Calculations on Ba4Mg(CN2)4F2 (P21/c, #14) with an estimate of Ce³⁺'s light (r²SCAN+U ΔSCF and a learned potential's force constants) yield an estimated ΔE_Stokes(Ce³⁺) of 0.31 eV and an estimated PL linewidth of each Ce(III) doublet component at T = 300 K of 224 meV. With an estimate of Ce³⁺'s light (PBEsol ΔSCF and a learned potential's force constants), we obtain for CaZn(CO3)2 (Pmna, #53) an estimated ΔE_Stokes(Ce³⁺) of 0.19 eV and an estimated PL linewidth of each Ce(III) doublet component at T = 300 K of 191 meV. Calculations on Na2Li2Sr2CaSi2N6 (P1, #1) with an estimate of Ce³⁺'s light (PBEsol ΔSCF and a learned potential's force constants) yield an estimated ΔE_Stokes(Ce³⁺) of 0.40 eV and an estimated PL linewidth of each Ce(III) doublet component at T = 300 K of 259 meV. With an estimate of Ce³⁺'s light (r²SCAN+U ΔSCF and a learned potential's force constants), we obtain for Rb5Gd2Sc3O10 (Cmcm, #63) an estimated ΔE_Stokes(Ce³⁺) of 0.28 eV and an estimated PL linewidth of each Ce(III) doublet component at T = 300 K of 232 meV.